Simulation summary

DFT (r2SCAN) run on Y2VO8P (I-4m2) (remark: without LO-TO splitting) finished: ω_max(Γ) = 1030 cm^-1
DFT (r2SCAN) run on LaRhIn5 (P4/mmm) (remark: without LO-TO splitting) finished: ω_max(Γ) = 179 cm^-1
MACE-MPA-0+D3(BJ) (machine-learned potential) run on GdVO4 (P4/nbm) (remark: without LO-TO splitting) finished: ω_max(Γ) = 784 cm^-1; vs observed: GdVO4 (I41/a): highest zone-centre phonon = 830 cm⁻¹ (Raman)
hybrid DFT (HSE06) run on Mg2Sr2BaO5 (C2/m) (remark: without LO-TO splitting) finished: ω_max(Γ) = 497 cm^-1
r²SCAN+D3(BJ) run on NbKO3 (R-3) (remark: without LO-TO splitting) finished: ω_max(Γ) = 793 cm^-1; vs observed: NbKO3 (orthorhombic perovskite, Amm2): highest zone-centre phonon = 601 cm⁻¹ (ceramic, Raman)
DFT (r2SCAN) run on ordered Na0.5Cs0.5SrCl3 (R3), in the unit cell of NaSr2TlCl6 (remark: without LO-TO splitting) finished: ω_max(Γ) = 258 cm^-1
r²SCAN+U run on TaTiO4 (Cmm2) (remark: has imaginary modes; without LO-TO splitting) finished: ω_max(Γ) = 849 cm^-1
rVV10 run on PtSe2 (R-3m), under 0.5 GPa pressure (remark: without LO-TO splitting) finished: ω_max(Γ) = 212 cm^-1